Tables give the electron affinity of S as 200 kJ/mol.

Cr's electron affinity is 65 kJ/mol.